First-principles data

1. PtTa2 (No. 139): N12 lowest zone-center optical phonon frequency (negative if imaginary) 101.5 cm⁻¹
2. PdZn3 (Pm-3m), (111) surface, 6.6 Å film: WC (remark: doubtful) electronic DOS in a window of about ±0.2 eV centered on the Fermi energy 0.417 states/eV per atom
3. Mo3O12Rb2Ti (No. 5): DFT (r2SCAN) ρ 3.60 g/cm^3, E_compound − E_competing phases 25 meV atom⁻¹, crystal binding energy relative to isolated atoms 5.55 eV atom⁻¹
4. BaPtGe3 (I4mm): DFT (r2SCAN) bulk resistivity times mean free path along the axis where the product is largest 21.9 ×10⁻¹⁶ Ω m²
5. AcC2CsO6 (No. 15): DFT (r2SCAN) bulk modulus 46 GPa
6. orthorhombic YGe(010)/wurtzite-stannite Cu2MgSiSe4(010) interface: r²SCAN+rVV10 minimum distance across the interface d_min 2.39 angstrom, interface dipole Δ -1.95 eV
7. Ni2HfGa (Fm-3m): DFT (r2SCAN) modulus of elasticity in shear 38 GPa, Young's modulus of elasticity 107 GPa
8. PPdSr (No. 194): DFT (r2SCAN) (remark: metallic, and in good metals electrons carry most of the heat) electronic contribution to the thermal conductivity at 300 K (Wiedemann–Franz law) 28 W/m-K, B/G ratio 2.21, longitudinal acoustic velocity 4.78 km/s, transverse elastic wave velocity v_t 2.54 km/s, average elastic wave velocity v_m 2.84 km/s, Debye temperature 302 K, minimum lattice contribution to the thermal conductivity 0.70 W/m-K
9. BiSc4Se2Te (No. 10): DFT (r2SCAN) number of 5s electrons per tellurium atom in filled states 1.7, E_F-referenced center of mass of the occupied Te 5s partial DOS -12.59 eV, number of 5p electrons per tellurium atom in filled states 4.7, E_F-referenced center of mass of the occupied Te 5p partial DOS -4.17 eV, number of 4p electrons per selenium atom in filled states 4.7, E_F-referenced center of mass of the occupied Se 4p partial DOS -5.32 eV
10. potassium bifluoride (No. 166): DFT-PBEsol (remark: doubtful) Poisson's ratio ν_H in the Hill approximation 0.395, speed of sound (shear waves, polycrystal) 1.666 km/s, Debye temperature (elastic) 218.7 K
11. MgO4V2 (No. 8): r²SCAN+U stiffness coefficient c11 269 GPa, stiffness coefficient c12 134 GPa, stiffness coefficient c13 126 GPa, stiffness coefficient c22 291 GPa, stiffness coefficient c23 115 GPa, stiffness coefficient c33 316 GPa
12. Cu2PdZn5 (No. 139): DFT (r2SCAN) (remark: metallic, and in good metals electrons carry most of the heat) B/G ratio 3.79, longitudinal acoustic velocity 4.50 km/s, transverse elastic wave velocity v_t 1.99 km/s, average elastic wave velocity v_m 2.25 km/s, Debye temperature 283 K, minimum lattice contribution to the thermal conductivity 0.85 W/m-K
13. scandium phosphate (No. 180): hybrid DFT (HSE06) effective mass of electrons 0.65 m₀
14. PtScZn4 (No. 51): DFT (r2SCAN) ε′(633 nm) -4.5, ε_2 at 633 nm 20
15. Ba4Mn3O12Zr (No. 166), at 600 K: r²SCAN+U κ_L,a 2.7 W/m-K, phonon thermal conductivity along b 2.7 W/m-K, phonon thermal conductivity parallel to c 3.1 W/m-K
16. MoSSe monolayer (S side down)/TiN(110): r²SCAN+rVV10 with HSE06 band edges (remark: this method failed a lab check: a barrier's change between two contacts, against spectra) n-type barrier height 0.299 eV, p-type barrier height 1.65 eV
17. GeSc3Te2 (No. 70): DFT (r2SCAN) formation enthalpy -1.3 eV atom⁻¹
18. AgF6InZn (No. 163): DFT (r2SCAN) V/N 15 Å3/atom
19. mercury polonide (No. 225): DFT (r2SCAN) formation enthalpy 0.0 eV atom⁻¹
20. TbCuS2 (P21/c): DFT (r2SCAN) maximum polar LO phonon wavenumber 329 cm⁻¹
21. As3C3Ti4W2 (No. 15): DFT (r2SCAN) formation enthalpy -0.8 eV atom⁻¹
22. InRbS2 (No. 15): revPBE+D3 a-axis length 11.078 angstrom, b-axis length 11.077 angstrom, c 15.774 angstrom, unit cell parameter beta 100.10 deg [measured: a = 11.065, b = 11.064, c = 15.58 Å (single crystal, 153 K, single-crystal X-ray diffraction, on the paper's own axes)]
23. BaCuGe (No. 62): DFT (r2SCAN) number of 4p electrons per germanium atom in filled states 3.9, E_F-referenced center of mass of the occupied Ge 4p partial DOS -2.01 eV
24. K2O6PaW (No. 225): DFT (r2SCAN) 400–700 nm absorption cross section per volume of a sphere in water in the small-particle limit 4.6 μm²/μm³, 700–1350 nm absorption cross section per volume of a sphere in water in the small-particle limit 9.1 μm²/μm³
25. VPt2S6 (P-3m1), at 2 GPa: OFR2 electronic DOS in a window of about ±0.2 eV centered on the Fermi energy 0.307 states/eV per atom, near-E_F spin polarization 68.00 %, maximum atom-resolved spin moment 1.334 μB
26. ZnAl6 (Cmcm): DFT (r2SCAN) lightness in the CIE L*a*b* color space 96, CIELAB red-green coordinate a* 0.00, yellowness (b*) 0.00, chroma (C*_ab) 0.00
27. CaCo4LaSi2 (No. 187): DFT (r2SCAN) number of 3p electrons per silicon atom in filled states 3.4, E_F-referenced center of mass of the occupied Si 3p partial DOS -3.62 eV
28. Sr2TiO3F2 (P4/nmm), electrons: HSE06+SOC peak thermoelectric power factor per relaxation time at 300 K 7.5 ×10¹⁰ W/(m K² s), peak thermoelectric power factor per relaxation time at 600 K 14 ×10¹⁰ W/(m K² s), peak thermoelectric power factor per relaxation time at 900 K 20 ×10¹⁰ W/(m K² s)
29. CrK3MnO8 (No. 160): r²SCAN+SOC (remark: The undoped crystal's own electrons and holes change the coefficient by 10 μV/K or more up to 10¹⁹ per cm³ at 900 K, and the second set's often at heavier doping and lower temperature too. Those values hang on the gap, and on giving electrons and holes the same relaxation time. r2SCAN usually makes a gap too narrow. HSE06 gives these bands a gap of 2.05 eV) intrinsic a-axis thermopower at 600 K 712 μV K⁻¹, intrinsic a-axis thermopower at 900 K 478 μV K⁻¹, S_c (undoped, 600 K) 850 μV K⁻¹, S_c (undoped, 900 K) 586 μV K⁻¹
30. Co3Mg2Si (No. 194): DFT (r2SCAN) ρ 5.31 g/cm^3, E_compound − E_competing phases -23 meV atom⁻¹, crystal binding energy relative to isolated atoms 3.91 eV atom⁻¹, total density of states (TDOS) at E_F 0.59 per eV per atom
31. Ga4NiSi27Sr16 (No. 187), wavelength: 633, thickness: 10: r²SCAN+rVV10 lowest of the three principal plasma energies 2.13 eV, ratio of the second-largest to the largest principal plasma energy 1, R at 633 nm 38 %, −ε_1/ε_2 at 633 nm 0.02, CIE 1976 lightness (L*) 67, a* (+ red, − green) -1
32. Fe2O3 (C2/c): r²SCAN+U (remark: with most of the surface rearranged) average surface energy of the equilibrium crystal shape 1.10 J m-2, Wulff area fraction of the main facet family 44 %, elongation of the Wulff polyhedron 1.02 [measured: Fe2O3 (haematite, R-3c): mean surface energy = 1.357 J/m² (surface free energy in vacuo)]